Simulation summary

crystal & symmetry & case & measured & theory & remark & result \\
\hline
NbRuAu & Cmcm & - & - & r²SCAN & - & N_4d(E_F) of Nb in states/(eV·Nb atom) 0.57; N_4d(E_F) of Ru in states/(eV·Ru atom) 0.36; N_5d(E_F) of Au in states/(eV·Au atom) 0.055 \\
ScRh2Ni & P4/mmm & - & - & HSE & - & second-order elastic constant C13 155.9 GPa; second-order elastic constant C33 258.4 GPa; second-order elastic constant C44 110.5 GPa; Hill-averaged Poisson ratio 0.301; longitudinal acoustic velocity (polycrystalline average) 5.751 km s⁻¹; polycrystalline shear wave velocity 3.069 km s⁻¹ \\
Sc2GeTe4 & C2/m & - & - & HSE & - & theoretical minimum direct band gap 1.24 eV; theoretical SOC-corrected band gap 0.66 eV; theoretical E_g^dir (with SOC) 1.03 eV \\
ReP2H8Br6 & Fm-3m & - & - & r2SCAN+rVV10 & - & theoretical energy band gap 1.84 eV \\
LuPt2Si & Pnma & - & - & r²SCAN & - & 400–700 nm absorption cross section per volume of a sphere in water in the small-particle limit 13 μm²/μm³; 700–1350 nm absorption cross section per volume of a sphere in water in the small-particle limit 5.5 μm²/μm³ \\
Y2Sn3Sb & I4_1/amd & - & - & r²SCAN & - & 400–700 nm absorption cross section per volume of a sphere in water in the small-particle limit 16 μm²/μm³; 700–1350 nm absorption cross section per volume of a sphere in water in the small-particle limit 4.7 μm²/μm³ \\
Si impurity on the In site at the Au(001)/InP(001) interface & - & 1.43×10¹⁴ cm⁻² & - & HSE & a nearly equal site gives another shift; the Fermi level reaches a band edge; an idealized interface; the same calculation in r2SCAN failed its lab check on Si and Ge & barrier height for electrons (Φ_B,n) -0.12 eV; hole barrier height 1.47 eV \\
Lu2NS & R3m & - & - & r²SCAN & - & intrinsic resistivity at 300 K 44.3 μΩ cm \\
La4Ni3Cu & Pmm2 & - & - & r²SCAN & - & K_0 53 GPa \\
K2GeF6 & P-3m1 & S on F's site, in the growth that favours it most & - & r2SCAN with HSE06 band edges & further charges may be stable & defect formation energy ΔH_D,q (q = +3, E_F = E_V) -5.75 eV; defect formation energy ΔH_D,q (q = +2, E_F = E_V) -3.38 eV; defect formation energy ΔH_D,q (q = 0, E_F = E_V) 2.47 eV; defect formation energy ΔH_D,q (q = -1, E_F = E_V) 7.99 eV \\
rock-salt SrTe & Fm-3m & - & bulk modulus = 40 GPa (powder, high-pressure X-ray diffraction) & MS2 & - & K_0 35 GPa \\
gamma-zirconium phosphate (Zr(H2PO4)(PO4)·2H2O) & - & - & volume = 11.48 Å³/atom (diffraction) & r2SCAN+rVV10 & - & atomic volume 11.2 A^3/atom \\
CsCl-type rhodium aluminide & - & - & - & r²SCAN & - & mean phonon frequency ⟨ω⟩ for Rh atoms 174 cm-1; mean phonon frequency ⟨ω⟩ for Al atoms 304 cm-1 \\
2H-YCuO2 & - & (10-10)-plane biaxial strain: -2.4% & - & MVS & - & electron effective mass m* 0.75 mₑ \\
Cd2ZnTe3 & P3m1 & (0001)-plane biaxial strain: -0.5% & - & B3LYP & - & theoretical energy band gap 1.74 eV \\
CuAg5Au2 & Pbam & - & - & r²SCAN & - & plasma energy 7.86 eV; RMS Fermi velocity 12.2 ×10⁵ m/s; bulk resistivity × electron mean free path 10.0 ×10⁻¹⁶ Ω m²; minimum plasma frequency 7.83 eV; highest plasma frequency ω_p in any direction 7.94 eV; resistivity × MFP along the best axis 9.32 ×10⁻¹⁶ Ω m² \\